When a Zn(NO$_3$)$_2$·2H$_2$O(100) slab (space group P2$_1$/c, #14) (outermost layer O, subsurface H, from the bulk band edges) is calculated with HSE06, the surface electron affinity χ is 3.58 eV. When In$_2$MgZr$_2$ (space group P4/mbm, #127) is calculated with r2SCAN, the lightness in the CIE L*a*b* color space is 74, the a* is 3, the CIE 1976 b* coordinate is -1 and the chroma C* is 3. When AgAuBa$_2$O$_4$ (space group C2/m, #12) (+1.12% shear, axes [100] and [001]) is calculated with PBE0+SOC, the computed minimum direct band gap is 3.012 eV, the strain energy per atom is 0.230 meV per atom and the shear stress τ is 0.369 GPa. We ran r2SCAN on Ag$_3$Ba$_4$ (space group R$\bar{3}$m, #166) and found that its hyperbolic spectral bandwidth Δ(ħω) is 0.00 eV and its mean ε2 over 800–2500 nm (interband only, no Drude term) is 24. We ran r2SCAN on AuF (space group I4$_1$/amd, #141) and found that its E$_f$ is -0.61 eV atom⁻¹. We ran r2SCAN+SOC on hole carriers in As$_4$HfNi$_4$Ti$_2$ (space group Pm, #6) (remark: The undoped crystal's own electrons and holes change the coefficient by 10 μV/K or more up to 10²⁰ per cm³ at 300 K, up to 10²¹ at 600 K and up to 10²¹ at 900 K, and the second set's often at heavier doping and lower temperature too. Those values, of which some even have their sign reversed, hang on the overlap, and on giving electrons and holes the same relaxation time. r2SCAN can close a real gap. HSE06 gives these bands no gap) and found that its largest ratio of power factor to scattering time at room temperature is 1.8 ×10¹⁰ W/(m K² s), its largest ratio of power factor to scattering time at 600 K is 1.7 ×10¹⁰ W/(m K² s) and its largest ratio of power factor to scattering time at 900 K is 0.84 ×10¹⁰ W/(m K² s). When AgGaSe2 (space group Pmn21) is calculated with PBEsol, the softest optical mode frequency at q = 0 (negative if unstable) is 19.42 cm^-1, the mean phonon thermal conductivity κ$_{ph}$ at a temperature of 300 K is 0.774 W/(m·K) and the lattice thermal conductivity (κ$_{xx}$ + κ$_{yy}$ + κ$_{zz}$)/3 at room temperature with one isotope per element is 0.777 W/(m·K). In the lab, AgGaSe2 (I-42d) shows a thermal conductivity of 1.1 W/(m K) (295 K, earlier value). When InRhSnSr (space group R3m, #160) is calculated with r2SCAN, the imaginary part of the dielectric constant due to interband transitions at 3 eV is 6.0 and the imaginary part of the dielectric constant due to interband transitions at 5 eV is 5.8. We ran r2SCAN on MoAs (space group P-6m2) and found that its daylight transmission at 10 nm thickness is 24 %, its hyperbolic spectral bandwidth Δ(ħω) is 0.00 eV and its mean ε2 over 800–2500 nm (interband only, no Drude term) is 9.5. We ran PBEsol on MoRhTaV (space group F$\bar{4}$3m, #216) and found that its softest optical mode frequency at q = 0 (negative if unstable) is 158.9 cm^-1, its λ is 0.814 and its electronic mean free path at room temperature is 2.091 nm. We ran r2SCAN+rVV10 on CuInTe$_2$ (space group I$\bar{4}$2d, #122) and found that its size of the In NMR quadrupolar coupling C$_Q$ is 13.7 MHz, its max. NQR freq. (In) is 2.28 MHz, its V$_{zz}$(Te) is -24.6 ×10²¹ V/m² and its EFG asymmetry parameter η at the Te site is 0.55. When KYCu2O4 (space group P4/mmm) (at 300 K) is calculated with r2SCAN, the median MFP of heat-carrying phonons is 20 nm, the median group velocity v$_g$ of the heat carriers is 3.6 km s⁻¹ and the κ-weighted median phonon relaxation time is 6.2 ps. When ordered ScMg$_{1.5}$Zn$_{1.5}$ (space group Pm, #6) is calculated with r2SCAN, the plasma frequency ω$_p$ is 4.11 eV, the Fermi-surface rms average of v$_F$ is 5.23 ×10⁵ m/s, the product of electrical resistivity ρ and carrier mean free path λ is 16.2 ×10⁻¹⁶ Ω m², the smallest principal plasma frequency is 2.87 eV, the maximum plasma energy ħω_p is 4.89 eV and the resistivity–mean free path product along the best axis is 11.7 ×10⁻¹⁶ Ω m². When a fluorine–fluorine defect pair ($\mathrm{F_{O}}$–$\mathrm{F_{O}}$) in GaInO$_4$Zn (space group P2/m, #10) (ordered alloy) is calculated with HSE06, the E$_{bind}$ (($\mathrm{F_{O}}$–$\mathrm{F_{O}}$)$^{••}$ from $\mathrm{F_{O}}^{•}$ + $\mathrm{F_{O}}^{•}$, positive means attraction) is -0.25 eV. We ran HSE06 with r2SCAN's spin-orbit shift on Bi2Te3 on PbI2 and found that its computed E$_g$(PbI$_2$) is 2.54 eV. When Fe2TaIn (space group Fm-3m) is calculated with r2SCAN, the incompressibility is 152 GPa. When a NdSbSc(103) slab (space group I4/mmm, #139) (outermost layer Sc, subsurface Sb and, on the other side, outermost layer Sb, subsurface Nd) is calculated with r2SCAN+rVV10, the averaged surface energy E$_{surf}$ is 1.28 J/m² and the azimuthally averaged mean surface stress (tensile > 0) is 1.2 N/m. When Cu$_2$Sc$_3$Zn$_9$ (space group Immm, #71) is calculated with r2SCAN, the maximum ρλ over the transport axes is 14.8 ×10⁻¹⁶ Ω m². When In$_4$Sr$_5$ (space group C2/m, #12) is calculated with r2SCAN, the mean atomic volume is 37.5 Å³/atom. When a Fe$_3$Si(331) slab (space group Fm$\bar{3}$m, #225) is calculated with r2SCAN, the surface energy is 2.30 J/m². When BrGdO$_3$Se (space group Pnma, #62) is calculated with r2SCAN, the energy separation to the next valence band of the same spin is 0.00 eV. We ran r2SCAN on γ-Ga and found that its avg. Bader vol. (Ga) is 18.3 Å^3. We ran r2SCAN on O$_7$Ru$_2$Y$_2$ (space group Fd$\bar{3}$m, #227) and found that its incompressibility is 208 GPa. We ran r2SCAN on BaIn$_4$Pd$_4$ (space group I4/m, #87) and found that its computed VBM–CBM gap is 0.00 eV.